{"formula": "BaSr2Y6O12", "sg": "P-6", "xc": "r2SCAN meta-GGA", "remark": "signs depend on the cell's orientation", "EO coefficient r22 [pm/V]": 0.56, "EO coefficient r11 [pm/V]": -0.08}
{"formula": "rhombohedral Mg₃Ni₅O₈", "sg": "R3̄m", "case": "Cr(Ni) defect (site 1 of 3), 1 in 10", "xc": "r2SCAN meta-GGA", "remark": "not the ground state", "lattice parameter a [Å]": 5.939, "c-axis length [Å]": 14.46, "mean distance between the dopant and its 6 nearest neighbours [Å]": 2.019, "ΔV/V (per-atom volumes) [%]": 0.328}
{"formula": "orthorhombic Ag₂Au₆Ge", "sg": "Cmmm", "xc": "HSE06 hybrid DFT", "calculated energy band gap [eV]": 0.00}
{"formula": "monoclinic Al₂H₃O₇P", "sg": "C2/m", "case": "free holes", "xc": "r2SCAN + SOC", "maximum power factor per unit relaxation time (PF/τ) at 300 K [×10¹⁰ W/(m K² s)]": 11, "maximum power factor per unit relaxation time (PF/τ) at 600 K [×10¹⁰ W/(m K² s)]": 16, "maximum power factor per unit relaxation time (PF/τ) at 900 K [×10¹⁰ W/(m K² s)]": 19}
{"formula": "monoclinic AsK₃Nb₂Se₁₁", "sg": "Cc", "xc": "revTPSS", "average volume per atom [Å³/atom]": 28.6, "measured": "volume = 27.76 Å³/atom (diffraction)"}
{"formula": "rhombohedral Al₆Au₁₂Mn", "sg": "R3̄", "xc": "r2SCAN meta-GGA", "Drude plasma energy ħΩ_p [eV]": 4.87, "√⟨v_F²⟩ [×10⁵ m/s]": 7.16, "ρ·λ [×10⁻¹⁶ Ω m²]": 15.9, "lowest plasma frequency ω_p [eV]": 4.33, "maximum plasma frequency [eV]": 5.80, "product of resistivity and electron mean free path along the most favourable axis [×10⁻¹⁶ Ω m²]": 11.5}
{"formula": "Mg3V2O8", "sg": "Cmce", "case": "Ta substituting for V, 1 in 4", "xc": "HSE06 hybrid DFT", "calculated width of the largest electronic gap close to E_F [eV]": 5.170, "calculated energy gap between occupied and unoccupied states [eV]": 5.170, "measured": "undoped Mg3V2O8 (Cmce): optical gap = 3.85 eV (fundamental absorption boundary, optical absorption)"}
{"formula": "tetragonal BiGa₃Pt₄Sr₂", "sg": "P4̄m2", "xc": "r2SCAN meta-GGA", "imaginary part of the interband dielectric function at 0.5 eV": 88, "imaginary part of the interband dielectric function at 0.75 eV": 54, "imaginary part of the interband dielectric function at 1 eV": 37, "imaginary part of the interband dielectric function at 1.25 eV": 28, "imaginary part of the interband dielectric function at 1.5 eV": 25, "imaginary part of the interband dielectric function at 2 eV": 16}
{"formula": "TiMnCu4Al2", "sg": "P4/mmm", "xc": "r2SCAN meta-GGA", "ρλ product along the least favorable axis [×10⁻¹⁶ Ω m²]": 16.0, "degree of transport spin polarisation [%]": -5}
{"formula": "Ca7As3N2", "sg": "Cmmm", "xc": "r2SCAN+rVV10", "Drude plasma energy ħΩ_p [eV]": 1.95, "√⟨v_F²⟩ [×10⁵ m/s]": 2.86, "ρ·λ [×10⁻¹⁶ Ω m²]": 40.7, "lowest plasma frequency ω_p [eV]": 1.57, "maximum plasma frequency [eV]": 2.30, "product of resistivity and electron mean free path along the most favourable axis [×10⁻¹⁶ Ω m²]": 29.4}
{"formula": "tetragonal F₂Mn₂OSr₂Te₂", "sg": "I4/mmm", "case": "-1.5% uniaxial strain along [110], other dimensions held", "xc": "CHGNet 0.3.0 (machine-learned potential)", "lowest optical phonon frequency at Γ (imaginary shown as negative) [cm⁻¹]": 37.56}
{"formula": "tilasite (AsCaFMgO₄)", "case": "CB electrons", "xc": "HSE06 + SOC", "Seebeck coefficient at 900 K and a carrier concentration of 1e+18 cm⁻³ [μV/K]": -541, "Seebeck coefficient at 900 K and a carrier concentration of 1e+19 cm⁻³ [μV/K]": -344, "Seebeck coefficient at 900 K and a carrier concentration of 1e+20 cm⁻³ [μV/K]": -161}
{"formula": "triclinic CaCrLa₂O₆", "sg": "P1̄", "xc": "HSE06 hybrid DFT", "optical dielectric constant": 4.71, "optical refractive index": 2.17, "linear birefringence": 0.098, "normal-incidence reflectivity from ε_∞": 0.136, "electronic polarizability α_e [Å³ per formula unit]": 17.4}
{"formula": "tetragonal FrP₃Zn₄", "sg": "P4/mmm", "xc": "r2SCAN meta-GGA", "electric field gradient V_zz at Fr [×10²¹ V/m²]": -13.3, "Fr-site field-gradient asymmetry parameter": 0.00, "electric field gradient V_zz at Zn [×10²¹ V/m²]": -5.71, "Zn-site field-gradient asymmetry parameter": 0.49, "magnitude of e²qQ/h at the Zn site [MHz]": 16.9, "highest-frequency Zn NQR line [MHz]": 4.85}
{"formula": "tetragonal Ag₃AuY₄", "sg": "P4/mmm", "xc": "r2SCAN meta-GGA", "Drude plasma energy ħΩ_p [eV]": 4.96, "√⟨v_F²⟩ [×10⁵ m/s]": 6.43, "ρ·λ [×10⁻¹⁶ Ω m²]": 13.2, "lowest plasma frequency ω_p [eV]": 4.74, "maximum plasma frequency [eV]": 5.07, "product of resistivity and electron mean free path along the most favourable axis [×10⁻¹⁶ Ω m²]": 12.4}
{"formula": "monoclinic CrSe₃Sn", "sg": "P2₁/m", "case": "at 300 K", "xc": "r2SCAN+rVV10", "remark": "metallic, and in good metals electrons carry most of the heat; the lattice part leaves out scattering by electrons, so may be too high", "lattice contribution to the thermal conductivity parallel to a [W m-1 K-1]": 4.3, "phonon thermal conductivity along b [W m-1 K-1]": 6.2, "κ_L along c [W m-1 K-1]": 1.0}
{"formula": "InAs(111)A/Ge₂Sb₂Te₅(0001)", "xc": "r2SCAN+rVV10", "work of separation [J/m^2]": 0.400, "shortest nearest-neighbour distance across the interface [Å]": 3.17, "dipole potential step across the interface [eV]": 0.0567}
{"formula": "rhombohedral BiCl₆Cu₂Tl", "sg": "R3̄", "xc": "r2SCAN+rVV10", "n-type DOS effective mass [m_e]": 0.78, "effective conduction band density of states (300 K) [per cm³]": 1.7e+19, "spacing of the two lowest CBs [eV]": 0.37, "effective mass of holes [m_e]": 7.7, "DOS effective mass m*_DOS (holes) [m_e]": 13, "300 K effective density of valence-band states N_V [per cm³]": 1.2e+21}
{"formula": "tetragonal Pd₄TaZn₅", "sg": "P4/mmm", "xc": "r2SCAN meta-GGA", "unscreened Drude ħω_p [eV]": 5.17, "minimum unscreened ħω_p over polarizations [eV]": 5.01, "energy of the lowest-lying plasmon [eV]": 13.05, "plasmonic quality factor −ε_1/ε_2 at 633 nm": 0.48, "opaque-surface solar absorptance α_sol [%]": 35, "visible light transmission (VLT) through a 10 nm film [%]": 29}
{"formula": "alpha-Na₃O₄P", "xc": "r2SCAN meta-GGA", "average Bader volume of Na [Å^3]": 8.5, "average Bader volume of P [Å^3]": 2.9, "average Bader volume of O [Å^3]": 17.3}
{"formula": "orthorhombic ordered Hg₀.₇₅Cd₀.₂₅Se", "sg": "Pmn2₁", "xc": "r2SCAN + SOC", "remark": "The undoped crystal's own electrons and holes change the coefficient by 10 μV/K or more up to 10¹⁹ per cm³ at 300 K, up to 10²⁰ at 600 K and up to 10²⁰ at 900 K, and the second set's often at heavier doping and lower temperature too. Those values, of which some even have their sign reversed, hang on the gap, and on giving electrons and holes the same relaxation time. r2SCAN can close a real gap. HSE06 gives these bands a gap of 0.21 eV", "intrinsic Seebeck coefficient at 300 K with DOS scattering [μV/K]": -72, "intrinsic Seebeck coefficient at 600 K with DOS scattering [μV/K]": -53, "intrinsic Seebeck coefficient at 900 K with DOS scattering [μV/K]": -46}
{"formula": "AlB₂Fe₂ MAB phase(041) surface", "xc": "r2SCAN meta-GGA", "E_surf [J/m^2]": 2.25}
{"formula": "trigonal Cr₄Se₁₂Zr₃", "sg": "P3", "xc": "r2SCAN+rVV10", "remark": "the magnetic order is undecided", "maximum magnetic moment on an individual atom [Bohr magnetons]": 3.00, "spontaneous magnetization [T]": 0.24, "abs(P(E_F)) [%]": 97, "energy change from FM to the most stable non-FM ordering [meV per magnetic atom]": -2.7}
{"formula": "Ba₂ZnSb₂(010)/Si₂CN₄(100)", "xc": "r2SCAN+rVV10", "work of separation [J/m^2]": 0.70, "shortest nearest-neighbour distance across the interface [Å]": 2.68, "dipole potential step across the interface [eV]": -1.33}